Computed values

Compound; Symmetry; Case; Theory; Remark; Result; expt.
monoclinic Ce5Zr2O12; No. 12; -; r²SCAN+U; -; "magnetization 0.16 T; spin polarization at EF 100 %"; -
rhombohedral YBiO3; No. 161; -; DD-RSH-CAM with spin-orbit coupling; -; calculated electronic band gap 4.7 eV; YBiO3 (defective fluorite-type cubic, Fm-3m): smallest direct gap 3.6 eV (film, spectroscopic ellipsometry and optical transmission)
rhombohedral potassium tetracyanocuprate(I) (K3Cu(CN)4); No. 161; -; r²SCAN shifted to the HSE06 gap; -; "direct absorption onset at α = 1 μm⁻¹ 5.63 eV; calculated absorption threshold measured from the band-gap energy 0.03 eV; direct absorption onset at α = 10 μm⁻¹ 5.73 eV; α at 589 nm (direct transitions only) 0.00 per μm; photovoltaic efficiency limit of a 0.5 μm film from direct optical transitions 0.0 %"; -
rhombohedral indium(III) bromide (InBr3); No. 148; -; r²SCAN+rVV10; -; "energy per unit area required to peel a layer from the bulk 11.7 meV/Å^2; exfoliation energy E_exf 57 meV per atom; ionization potential (IP) of the isolated layer 7.63 eV; monolayer electron affinity 4.04 eV"; -
monoclinic Ti4W2C3As3; No. 15; -; r2SCAN; -; product of resistivity and electron mean free path along the least favourable axis 30.6 ×10⁻¹⁶ Ω m²; -
cubic PdIn2; No. 225; -; PET-OMAD-S (machine-learned potential); -; bulk modulus 82 GPa; -
tetragonal Mg4Sb2O; No. 139; -; r²SCAN shifted to the HSE06 gap; -; "static index of refraction (electronic only) 3.19; ε∞ 10.2; RI at 589 nm 3.93; optical birefringence (λ → ∞) 0.076; Δn(589 nm) 0.367; direct absorption onset at α = 1 μm⁻¹ 2.03 eV"; -
SiGe(001)–zirconium dodecaboride interface; -; -; r2SCAN; -; γ_int 1.31 J/m^2; -
CdZnSe2; I-42d; (101) surface, ending in half a plane of Se over Zn; r²SCAN+rVV10; -; "occupied surface-state level above the bulk VBM 0.80 eV; mean in-plane tensile surface stress 0.2 N/m"; -
orthorhombic Rb2Th2Se5; No. 64; -; r²SCAN+rVV10; -; "electric field gradient Vzz at Rb -4.28 ×10²¹ V/m²; asymmetry parameter of the electric field gradient at Rb 0.65; magnitude of CQ(Rb) 13.8 MHz; highest nuclear quadrupole resonance frequency of rubidium 7.37 MHz; electric field gradient Vzz at Th -6.03 ×10²¹ V/m²; asymmetry parameter of the electric field gradient at Th 0.48"; -
monoclinic YAl7N8; No. 8; XPS Al 2p3/2 signal; HSE06; -; core-electron binding energy (CEBE) measured from the VB top 71.19 eV; -
monoclinic CeBiBr6; No. 12; -; r²SCAN+rVV10; -; energy offset ΔE to the next same-spin valence band 1.69 eV; -
cubic krypton (Kr); No. 225; -; rVV10; -; "isotropic shear modulus μ (Hill approximation) 2.80 GPa; Hill-averaged Young's modulus 7.18 GPa; elastic constant C11 7.59 GPa; elastic constant C12 4.54 GPa; elastic constant C44 4.18 GPa"; -
ScAg2; I4/mmm; -; r2SCAN; -; "mean atoms-in-molecules (AIM) basin volume for Sc 11.4 Å³; mean atoms-in-molecules (AIM) basin volume for Ag 22.1 Å³"; -
Sc3ZrN; P-3m1; -; r2SCAN; the magnetic order is undecided; magnetization M 0.0 Bohr magnetons per atom; -
monoclinic Sc2Nb2O7; No. 12; -; r2SCAN; -; heat of formation -3.2 eV/atom; -
monoclinic Zn2Ni9O13; No. 12; -; r²SCAN+U; -; ρ 6.47 g cm⁻³; -
cubic ScTiCoNi; No. 216; -; r2SCAN; -; "scandium site moment -0.11 Bohr magnetons; titanium site moment -0.07 Bohr magnetons; cobalt site moment 1.45 Bohr magnetons; nickel site moment 0.59 Bohr magnetons"; -
CaF2; Fm-3m; O on F's site next to a vacancy of F; HSE06; shallow levels aren't counted; lower limit of the stable charge-state range -2 e; -
tetragonal Zr2WSi2; No. 127; -; r2SCAN; -; "unscreened Drude plasma energy 2.53 eV; lowest principal unscreened plasma frequency 2.43 eV; ħω of the lowest plasmon 19.04 eV; opaque-surface solar absorptance α_sol 45 %; visible light transmission (VLT) through a 10 nm film 23 %; bandwidth of hyperbolic dispersion 0.00 eV"; -
tetragonal UScPt6; No. 123; -; r2SCAN; -; "average U Bader charge 1.78 e; average Sc Bader charge 1.74 e; average Pt Bader charge -0.59 e"; -
P4/mmm TiAl(101) on R3m MoS2(0001); -; -; r²SCAN+rVV10; -; "shortest film–substrate distance 2.42 angstrom; interface dipole -0.47 eV"; -
orthorhombic YLuGe2; No. 57; (2,2) superlattice; PBEsol; -; θD from the mean sound velocity 327.1 K; -
amorphous As14Sn11Te75; -; -; r²SCAN+rVV10; "a learned potential made the glass; this method failed its lab check; its conductivities tend to be low"; "100 K thermal conductivity by the Allen-Feldman (AF) method 0.136 W/m-K; 150 K thermal conductivity by the Allen-Feldman (AF) method 0.140 W/m-K; 200 K thermal conductivity by the Allen-Feldman (AF) method 0.142 W/m-K; 250 K thermal conductivity by the Allen-Feldman (AF) method 0.143 W/m-K; 400 K thermal conductivity by the Allen-Feldman (AF) method 0.144 W/m-K; 500 K thermal conductivity by the Allen-Feldman (AF) method 0.144 W/m-K"; -